First-principles data

Zr₄RuAlC₂ (No. 187) was studied in DFT (PBEsol), where its atomic volume equals 16.1 Å3/atom.

Within r2SCAN meta-GGA, MgIr3Al2 (Cmmm) is found to have an atomic volume of 13.7 Å3/atom.

Within r2SCAN meta-GGA, Hf₂₄Os₃₀Ga₁₁ (No. 87) is found to have an atomic volume of 16.3 Å3/atom.

Within PET-OMAD-S (machine-learned potential), Sn₅SSe₃Te (No. 107) (-1% uniaxial strain parallel to [001]) is found to have an atomic volume of 26.7 Å3/atom.

ZrSn2S3Se3 (P3m1) (-0.75% uniaxial strain along [11-20]) was studied in r²SCAN+D3(BJ)-ATM, where its atomic volume equals 24.6 Å3/atom.

Within PET-MAD-S 1.6 (machine-learned potential), IrCu3 (C2/m) (-1% biaxial strain in the (001) plane) is found to have an atomic volume of 12.2 Å3/atom.

Within PET-OMat-S (machine-learned potential), YPd₅Al₄ (No. 123) is found to have an atomic volume of 15.8 Å3/atom.

BaSr₂In (No. 99) was studied in r2SCAN meta-GGA, where its atomic volume equals 47.5 Å3/atom.

MgCu₃Si₂ (No. 71) was studied in r2SCAN meta-GGA, where its atomic volume equals 13.9 Å3/atom.

Within HSE06 hybrid DFT, CsRb₂I₃ (No. 164) is found to have an atomic volume of 54.2 Å3/atom.

Within HSE06 hybrid DFT, RbKNaLiTe₂ (No. 25) is found to have an atomic volume of 34.1 Å3/atom.

TiAg (No. 141) was studied in PET-OMat-S (machine-learned potential), where its atomic volume equals 17.3 Å3/atom. When TiAg (P4/mmm) is measured, the volume is 17.17 Å³/atom (diffraction).